Computed values

Formula	Space group	System	expt.	Theory	Remark	Result
monoclinic Rb₃PrBi₂Se₆	C2/m	-	-	r2SCAN+rVV10 shifted to the HSE06 gap	-	long-wavelength refractive index 2.69; high-frequency dielectric constant 7.21; refractive index at a wavelength of 589 nm 3.01; double refraction at long wavelengths 0.238; double refraction for 589 nm light 0.380; direct absorption onset at α = 1 μm⁻¹ 2.94 eV
amorphous Hf95Ge5 oxide	-	-	-	r2SCAN+rVV10	a learned potential made the glass; this method failed its lab check; its conductivities tend to be low	thermal conductivity (Allen-Feldman, 100 K) 0.407 W/m-K; thermal conductivity (Allen-Feldman, 150 K) 0.561 W/m-K; thermal conductivity (Allen-Feldman, 200 K) 0.680 W/m-K; thermal conductivity (Allen-Feldman, 250 K) 0.768 W/m-K; thermal conductivity (Allen-Feldman, 400 K) 0.911 W/m-K; thermal conductivity (Allen-Feldman, 500 K) 0.956 W/m-K
triclinic Bi₇Ta₃O₁₈	P1	Ta_Bi, at (0.62, 0.8, 0.62), Wyckoff 1a	-	r2SCAN with HSE06 band edges	further charges may be stable	transition level ε(2+/0) measured from the VBM 3.04 eV; transition level ε(2+/0) measured down from the CBM 0.62 eV
monoclinic Na₃Al(HPO₄)(PO₄)(OH)	C2/m	-	-	r2SCAN meta-GGA	-	electron effective mass at 28° from [101̄] 0.50 m_0; electron mass transverse to that direction 0.55 m_0
CoSb2-type iridium dinitride	-	-	-	r2SCAN meta-GGA	without LO-TO splitting	ω_max(Γ) 881 cm^-1
CoMnO3	C2/m	-	CoMnO3 (ilmenite, R-3): saturation moment per atom = 0.144 μB (extrapolated to 0 K and infinite field)	r2SCAN+U	-	magnetic moment 0.00 μ_B/atom
tetragonal V₄MoAl	P4/mmm	-	-	OFR2	-	ΔHf -0.13 eV per atom
orthorhombic Ti₃CrCo₂	Cmmm	-	-	r2SCAN meta-GGA	-	absorption cross section per unit volume of a small sphere in water from 400 to 700 nm 9.7 μm²/μm³; absorption cross section per unit volume of a small sphere in water from 700 to 1350 nm 5.0 μm²/μm³
SrMnIrO6	P312	at 600 K	-	r2SCAN+U	-	intragrain lattice thermal conductivity along a for a grain size of 100 nm 3.3 W/m-K; intragrain lattice thermal conductivity along b for a grain size of 100 nm 3.3 W/m-K; intragranular κ_lat along the c axis (grain size 100 nm) 1.7 W/m-K
tetragonal NaLiCa₄Sb₂O₂	P4/mmm	-	-	HSE06 with spin-orbit coupling where it matters, at 300 K	-	HSE06 density-of-states hole mass mdh 0.29 m_0; electron density-of-states effective mass (HSE06) 0.24 m_0
Ti2O	Pnnm	(101) surface	-	r2SCAN meta-GGA	-	E_surf 2.07 J/m^2
tetragonal Mo₂Al₃	P4/m	-	-	DFT (PBEsol)	-	lowest optical-branch frequency at the BZ center (negative for an imaginary mode) 153.2 cm^-1; ρab (phonon-limited, 300 K) 53.73 μΩ-cm; phonon-limited resistivity along the c axis at room temperature 16.87 μΩ-cm; electron-phonon coupling parameter 0.376; electronic mean free path ℓ at room temperature 6.102 nm
cubic AuAl₅S₈	F4̄3m	-	-	r2SCAN meta-GGA	-	ΔHf -1.08 eV per atom
Ca3Ni2Zn9	Immm	-	-	r2SCAN meta-GGA	-	average atomic basin volume of calcium from Bader analysis 13.6 Å^3; average atomic basin volume of nickel from Bader analysis 16.5 Å^3; average atomic basin volume of zinc from Bader analysis 18.7 Å^3
I4/mcm TiSb2(101) on F-43m GaAs(110)	-	-	-	r2SCAN+rVV10 with HSE06 band edges	this method failed a lab check: a barrier's change between two metals on one substrate	ΦBn 0.68 eV; ΦBp 0.62 eV
trigonal Na₂CdS₂	P3m1	gap: HSE06, wavelength: 589, thickness: 500	-	r2SCAN with independent particles and HSE06's gap	-	polarization anisotropy of the absorption onset 0.13 eV; abs. coeff. (589 nm) 0.89 per μm; theoretical maximum solar cell efficiency for a film 500 nm thick 19.6 %; IPA optical dielectric constant 4.60
orthorhombic La₃Au₄Zn₄	Immm	-	-	r2SCAN meta-GGA	-	modulus of rigidity (G) 16.0 GPa; modulus of elasticity in tension 45.1 GPa; Poisson's ratio ν 0.41; crystallographic density Dx 10.2 g/cc; bulk modulus B 81.2 GPa; Ranganathan–Ostoja-Starzewski anisotropy index 5.3
monoclinic V₃Te₄	C2/m	-	a = 14.099, b = 3.715, c = 6.687 Å (single crystal, single-crystal diffraction, on the paper's own axes)	DFT (PBEsol)	-	crystallographic density Dx 7.470 g/cc; mean nearest-neighbour distance 2.644 Å; cell length a 14.01 Å; lattice parameter b 3.562 Å; cell parameter along the c axis 6.572 Å; β (conventional cell) 115.9 °
(110)-oriented monoclinic ordered Cd₀.₃₇₅Zn₀.₆₂₅Br₂ surface	C2	-	-	r2SCAN+rVV10	-	E_surf 0.25 J/m^2
monoclinic AlICl₂	C2/m	-	-	r2SCAN+rVV10	-	magnetic moment 0.00 μ_B/atom
BiCoPdO6	P-31c	-	-	r2SCAN+U	-	real permittivity ε′ at 633 nm 3.8; imaginary part of the relative permittivity at 633 nm 4.9
tetragonal SrPt₄Si₄	I4/m	-	-	r2SCAN meta-GGA	-	imaginary part of the dielectric constant due to interband transitions at 3 eV 19; imaginary part of the dielectric constant due to interband transitions at 5 eV 7.8
triclinic ThV₂O₇·2H₂O	P1̄	-	-	HSE06 hybrid DFT	-	theoretical minimum direct energy gap 4.78 eV; bandgap calculated with spin–orbit coupling (SOC) 4.75 eV; theoretical SOC-corrected minimum direct gap 4.77 eV
tetragonal Pm₅Ag₃	P4/mmm	-	-	r2SCAN meta-GGA	-	V/N 28.1 Å^3/atom